DFT results

According to HSE06, C6H11N2O4P in P-1 has a computed VBM–CBM gap of 4.86 eV.
According to OFR2, Co4ZnSi3 in R3 has a computed VBM–CBM gap of 0.00 eV.
At the HSE06 level, orpiment (As2S3) in P21/c shows a computed VBM–CBM gap of 2.72 eV. As measured, As2S3 (P21/c) has a band gap of 2.7 eV (monoclinic alpha (orpiment), optical absorption).
According to HSE06, Ge3As4 in P63/m has a computed VBM–CBM gap of 0.00 eV.
According to HSE06, Mn2CP2O2 in C2/m has a computed VBM–CBM gap of 0.00 eV.
At the SCAN level, α-GeTe in R3m shows a computed VBM–CBM gap of 0.42 eV. As measured, it has a band gap of 0.6 eV (distorted rock salt).
At the HSE06 level, Ba5SrTi4O14 in Amm2 (at a pressure of 1.5 GPa) shows a computed VBM–CBM gap of 3.40 eV.
According to HSE06, KBi4F13 in I-4 has a computed VBM–CBM gap of 6.60 eV.
At the HISS level, BeAl2SiN4 in I-42m shows a computed VBM–CBM gap of 5.45 eV.
At the HSE06 level, C8H16CoO12 in P-1 shows a computed VBM–CBM gap of 2.87 eV.
According to HSE06, MgInF5 in C2/c has a computed VBM–CBM gap of 6.96 eV.
According to DD-r²SCANH+SOC, beta-HfMo2O8 in C2/c (-1% biaxial strain in the (001) plane) has a computed VBM–CBM gap of 5.34 eV.
At the HSE06 level, NbPd2Pt in P4/mmm shows a computed VBM–CBM gap of 0.00 eV.
At the HSE06@PBE level, MgZnSSe in R3m (+2% biaxial strain in the (10-10) plane) shows a computed VBM–CBM gap of 2.74 eV.
At the HSE06 level, Pd2PtAl2 in C2 shows a computed VBM–CBM gap of 0.00 eV.
According to r2SCAN, KMgP3O9 in R3 has a computed VBM–CBM gap of 6.40 eV.